Computed values

PET-OMat-S (machine-learned potential) predicts that CaAgSb [F-43m] has a longitudinal wave velocity of the polycrystalline aggregate of 3.778 km/s, a vt (polycrystal) of 2.032 km/s and a θD from elastic constants of 225.9 K.

r2SCAN gives K4CdP2 [R-3m] a wavenumber of the lowest-lying optical phonon at the Brillouin zone centre (negative if imaginary) of 51.38 cm⁻¹, a mean phonon thermal conductivity κph at a temperature of 300 K of 1.343 W/m·K, a lattice thermal conductivity perpendicular to the c axis at 300 K of 1.371 W/m·K, a lattice thermal conductivity parallel to c (300 K) of 1.289 W/m·K and a directionally averaged lattice thermal conductivity at 300 K without isotope scattering of 1.349 W/m·K.

r2SCAN predicts that YAgO2 [R-3m] has a ΔEf of -2.48 eV/atom.

r2SCAN+U gives MoTcO5 [P-62m] (remark: the magnetic order is undecided) a total magnetic moment per atom of 0.05 Bohr magnetons per atom.

r2SCAN predicts that orthorhombic Ca2Si [Pnma] has a 3p orbital population per Si atom (occupied states) of 4.4 and a VBM-referenced center of mass of the occupied Si 3p partial DOS of -1.20 eV.

r2SCAN predicts that ordered TiGa0.5Al2.5 [Pbam] has a density of electronic states at εF of 0.54 per eV per atom.

r2SCAN predicts that CrTa3S6 [P6_322] has a total magnetic moment per atom of 0.30 Bohr magnetons per atom. When it is measured, the saturation moment per atom is 0.28 μB (magnetometry).

r2SCAN gives MgNiIrSn [F-43m] an average Bader volume of Mg of 5.1 Å3, an average Bader volume of Ni of 14.6 Å3, an average Bader volume of Ir of 24.4 Å3 and an average Bader volume of Sn of 16.7 Å3.